Values from experiment

compound, source, conventional cell volume [Å³]
"GaN (hexagonal, P63mc, 4 atoms per cell, polycrystal, powder X-ray diffraction)", measured, 45.62
"GeTe (NaCl type, Fm-3m, Z = 4)", measured, 214.5
"ZrNiSn (F-43m, Z = 4, diffraction)", measured, 226.9
"Ca3Zn3Te2O12 (I4132, 160 atoms per cell, diffraction)", measured, 2010
"TaC (face-centred cubic, Fm-3m, Z = 4)", measured, 88.6
"PrNb5O14 (Pmmn, 80 atoms per cell, diffraction)", measured, 972.8
"CaCrH2O5 (Pbca, Z = 8, diffraction)", measured, 833.2
"Al2O3 (hexagonal, R-3c, hexagonal axes, Z = 6, single crystal)", measured, 254.9
"EuBr2 (P4/n, Z = 10, X-ray diffraction)", measured, 950.8
"LuPO4 (zircon, I41/amd, Z = 4)", measured, 275.5
"C4H6O3N2 (P212121, Z = 4, 293 K, diffraction)", measured, 573.5
"As (orthorhombic black-phosphorus type, Cmce, 8 atoms per cell, X-ray diffraction)", measured, 180